DFT results

Crystal	Space group	Case	observed	Method	Remark	Result
K4CdV5O15Cl	P4, no. 75	-	-	DFT-r2SCAN	-	formation energy relative to the convex hull 0.0 meV/atom; cohesion energy 5.20 eV atom⁻¹; crystallographic density D_x 3.01 g/cm^3
TaBr5	C2/m	-	-	r2SCAN+rVV10 shifted to the HSE06 gap	-	n (E ∥ b, λ = 589 nm) 2.32; refractive index n at 38° from [100] (λ = 589 nm) 2.47; refractive index at 589 nm at 38° to the c axis 2.51
CsYCuBr5	C2/c, no. 15	-	-	DFT-HSE06	-	calculated smallest direct band-gap energy E_g,dir 3.57 eV; calculated band-gap energy (incl. SOC) 3.55 eV
Sr2ZnN2 (110)/BeO (10-10) interface	-	-	-	r2SCAN+rVV10	-	work of separation 0.87 J m-2; shortest interfacial contact distance 1.75 Å; interface dipole potential step ΔV -1.14 eV
ScHfNb2C4	R3m, no. 160	-	-	DFT-r2SCAN	-	average Bader charge of Sc 1.74 e; average Bader charge of Hf 2.04 e; average Bader charge of Nb 1.89 e; average Bader charge of C -1.89 e
LaPtZn2	Cmcm, no. 63	-	-	DFT-r2SCAN	-	bulk modulus B 76 GPa
NaCaSiO3(OH)	P2_1, no. 4	sodium vacancy	-	r2SCAN with HSE06 band edges	further charges may be stable	no-phonon line energy for electron trapping by the defect in charge state 0 4.41 eV; structural relaxation energy after a defect of charge 0 captures an electron 1.63 eV; average phonon energy ⟨ħω⟩ for electron trapping at a defect of charge 0 114 meV; HR factor S, lower limit (e⁻ capture, charge state 0) 14.3; classical electron capture barrier ΔE_b (initial charge 0) 1.19 eV; emission peak energy for radiative electron capture in charge state 0 2.78 eV
Ti5NiSn2	Pm	-	-	DFT-r2SCAN	-	DOS at the Fermi level (SOC included) 0.49 per eV per atom
Ta2CuZn3	P63/mmc	-	-	DFT-r2SCAN	-	ε_2 at 3 eV excluding the intraband (Drude) term 11; ε_2 at 5 eV excluding the intraband (Drude) term 8.3
HfTaNb	P3m1, no. 156	-	HfTaNb (alloy, Im-3m): Debye temperature = 189 K (calorimetric, relaxation calorimetry)	DFT-r2SCAN	-	Debye characteristic temperature from elastic data 235.5 K
YCoB	P4/nmm	-	-	r2SCAN+rVV10	-	zz component of the Y electric-field-gradient tensor in its principal axis system -8.55 ×10²¹ V/m²; (V_xx − V_yy)/V_zz at the Y site 0.00; zz component of the Co electric-field-gradient tensor in its principal axis system 1.59 ×10²¹ V/m²; (V_xx − V_yy)/V_zz at the Co site 0.00; magnitude of C_Q(Co) 16.1 MHz; highest ν_NQR(Co) 3.45 MHz
Sm(NH2SO3)3·H2O	P-1, no. 2	-	-	r2SCAN+rVV10	-	elastic modulus c24 -0.9 GPa; elastic modulus c25 -0.6 GPa; elastic modulus c26 4.9 GPa; elastic modulus c34 8.4 GPa; elastic modulus c35 -8.9 GPa; elastic modulus c36 -2.7 GPa
InSn2	I4/mmm, no. 139	-	-	DFT-r2SCAN	-	bare plasma frequency ω_pl 9.62 eV; r.m.s. Fermi speed 14.3 ×10⁵ m/s; ρ_0λ product 7.89 ×10⁻¹⁶ Ω m²; smallest intraband plasma frequency 9.33 eV; maximum plasma frequency 9.75 eV; resistivity–mean free path product along the best axis 7.60 ×10⁻¹⁶ Ω m²
CaMn2O4	Pbcm	(010) surface, ending in half a plane of O over O, from the bulk band edges	-	r2SCAN+U	-	valence band maximum below the vacuum level 6.0 eV
Cu2O (110)/tetragonal GeO2 (100) interface	-	-	-	r2SCAN+rVV10	-	shortest interfacial contact distance 1.87 Å; interface dipole potential step ΔV -1.21 eV
α-Ti3AlC2	-	-	-	DFT-r2SCAN	-	(1/ρ)(dρ/dT) at 300 K 0.46 % per K; resistivity ρ at T = 77 K 1.0 μΩ cm; 8 nm wire resistivity at 300 K along the best of three axes 24 μΩ cm; current-weighted average electron MFP ⟨ℓ⟩ at 300 K 12 nm; Drude scattering time τ at 300 K 27 fs; κ_e (Wiedemann–Franz, 300 K) 43 W m-1 K-1